When CdCl2-type CoCl<sub>2</sub> is calculated with MACE-MPA-0 (a learned potential that was trained on PBE), at its own relaxed structure and not DFT's, the formation energy is -0.54 eV/atom. In the lab, it shows a formation enthalpy of -313 kJ/mol, or -1.08 eV/atom (298 K, assessed thermochemical data).
We ran DFT-LDA on an In<sub>Ga</sub> center in GaRh<sub>6</sub>Mn (space group Pmmm) (site fraction 1/4) and found that its density of states within about 0.4 eV of the Fermi level is 1.062 states/eV per atom, its net spin moment of the cell is 0.003 μB and its largest spin moment on one atom is 2.496 μB.
When 121Sb Mössbauer spectroscopy of BeCs<sub>4</sub>Sb<sub>2</sub> (space group R-3m) is calculated with r2SCAN+rVV10, the isomer shift against InSb (Sb) is 1.01 mm/s, the quadrupole coupling (Sb) is 1.68 mm/s, the field gradient Vzz (Sb) is -3.83 ×10²¹ V/m² and the field gradient's asymmetry (Sb) is 0.00.
When Al<sub>3</sub>Ga<sub>2</sub>InAs<sub>6</sub> (space group P3m1) (+4.5% biaxial (0001) strain at constant perpendicular cell length) is calculated with HSE, the lowest optical phonon at the zone centre (negative if imaginary) is 37.31 cm⁻¹.
We ran r²SCAN on CaZrTeO6 (space group P312) and found that its hole mass (in the ab plane) is 7.4 m_e and its hole mass (along c) is 8.0 m_e.
When holes in PdSr (space group Cmcm) is calculated with r2SCAN + spin-orbit coupling (remark: The undoped crystal's own electrons and holes change the coefficient by 10 μV/K or more up to 10²¹ per cm³ at 300 K, up to 10²¹ at 600 K and up to 10²¹ at 900 K, and the second set's often at heavier doping and lower temperature too. Those values, of which some even have their sign reversed, hang on the overlap, and on giving electrons and holes the same relaxation time), the Seebeck coefficient at 600 K (doping 1e+18 per cm³) is -14 μV/K, the Seebeck coefficient at 600 K (doping 1e+19 per cm³) is -13 μV/K, the Seebeck coefficient at 600 K (doping 1e+20 per cm³) is -6 μV/K and the Seebeck coefficient at 600 K (doping 1e+21 per cm³) is 40 μV/K.
We ran r2SCAN+rVV10 on TlIn4I5 (space group R-3m) and found that its mean electron effective mass is 0.29 m_e.
When TaGaCaO<sub>5</sub> (space group C2/c) is calculated with r²SCAN, the energy above hull is 6 meV/atom, the cohesive energy is 6.32 eV/atom, the density is 5.94 g/cm³ and the formation energy with spin-orbit coupling is -2.932 eV/atom.
When bulk Janus 3R-MoSeS is calculated with r2SCAN and r2SCAN+rVV10 (remark: signs depend on the cell's orientation), the electrons' part of the Pockels coefficient (r33) is 6.46 pm/V, the electrons' part of the Pockels coefficient (r51) is 0.27 pm/V, the electrons' part of the Pockels coefficient (r13) is 0.11 pm/V and the electrons' part of the Pockels coefficient (r22) is 0.00 pm/V.
We ran r²SCAN on GeO<sub>2</sub> (space group I4/m) and found that its volume is 11.3 Å³/atom. As measured, GeO2 (P42/mnm) has a volume of 9.26 Å³/atom (diffraction).
We ran r²SCAN on RaZnAm2O5 (space group I4/mcm) and found that its electron mass (in the ab plane) is 3.0 m_e and its electron mass (along c) is 7.3 m_e.
When Pt<sub>4</sub>ZrS<sub>7</sub>Se<sub>3</sub> (space group P3m1) (biaxially strained by +0.8% in the (0001) plane) is calculated with r2SCAN+rVV10, the strain normal to the (0001) plane is -1.253 %.
When negative charge carriers (e⁻) in HfBa<sub>6</sub>O<sub>8</sub> (space group Fm-3m) is calculated with HSE06 + spin-orbit coupling, the highest power factor over relaxation time (300 K) is 9.1 ×10¹⁰ W/(m K² s), the highest power factor over relaxation time (600 K) is 30 ×10¹⁰ W/(m K² s) and the highest power factor over relaxation time (900 K) is 55 ×10¹⁰ W/(m K² s).
We ran r2SCAN+rVV10 on PuBi<sub>2</sub>K<sub>3</sub>Se<sub>6</sub> (space group C2/m) and found that its electrons per atom (filled shells, Pu 5f) is 5.3, its band centre from the valence band top (filled shells, Pu 5f) is -0.55 eV, its electrons per atom (filled shells, Se 4p) is 4.8 and its band centre from the valence band top (filled shells, Se 4p) is -2.31 eV.
We ran SevenNet-l3i5 (machine-learned potential) on LaLuC<sub>2</sub> (space group R-3m) and found that its lowest optical phonon at the zone centre (negative if imaginary) is 99.76 cm⁻¹.
When Ca2Mg3In2 (space group C2/m) is calculated with r²SCAN, the resistivity times mean free path along worst axis is 43.0 ×10⁻¹⁶ Ω m².
When Co<sub>5</sub>Fe (space group Cmmm) is calculated with r²SCAN, the log moment slope with log volume is 0.38 and the hydrostatic bulk modulus is 210 GPa.
When a Ni<sub>Bi</sub> center in sillenite-type Bi<sub>12</sub>SiO<sub>20</sub> is calculated with r2SCAN with HSE06 band edges, the transition level above valence band (-2/-3) is 3.22 eV.
We ran r2SCAN+rVV10 on Pt<sub>3</sub>P<sub>2</sub>S<sub>8</sub> (space group P-3m1) and found that its shear modulus is 9.9 GPa, its Young's modulus is 25.0 GPa, its Poisson ratio is 0.27, its density is 4.88 g/cm³, its hydrostatic bulk modulus is 17.5 GPa and its universal anisotropy index is 0.49.
When negative charge carriers (e⁻) in W<sub>3</sub>Y<sub>2</sub>Ba<sub>6</sub>O<sub>18</sub> (space group R-3m) is calculated with r2SCAN + spin-orbit coupling, the Seebeck coefficient at 900 K (doping 1e+18 per cm³) is -768 μV/K, the Seebeck coefficient at 900 K (doping 1e+19 per cm³) is -569 μV/K, the Seebeck coefficient at 900 K (doping 1e+20 per cm³) is -370 μV/K and the Seebeck coefficient at 900 K (doping 1e+21 per cm³) is -165 μV/K.
We ran r²SCAN on Zn<sub>5</sub>AgPd<sub>4</sub> (space group P4/mmm) and found that its states at the Fermi level is 0.25 per eV per atom.
We ran r2SCAN+rVV10 on the (010) surface of InGa2Cl7 (space group Pna21) (ending in Cl over half a plane of Cl and Cl) and found that its surface energy is 0.15 J/m2.
We ran r2SCAN+U on Ba3Fe2RuO9 (space group P-3m1) and found that its magnetisation is 0.12 T and its spin polarisation at Fermi level is 100 %.
When Al<sub>2</sub>Nb<sub>2</sub>Zr (space group P4/mbm) is calculated with r2SCAN+SOC, the volume is 18.1 Å³/atom.